Computed values

In the lab, AlBO3 (R-3c) shows a bulk modulus of 207.2 GPa (synchrotron powder XRD in a diamond anvil cell at room temperature). Within r²SCAN, Reuss's bound at 300 K, calcite-type AlBO₃ is found to have a bulk modulus (Reuss bound) at 300 K calculated with r²SCAN of 211.7 GPa.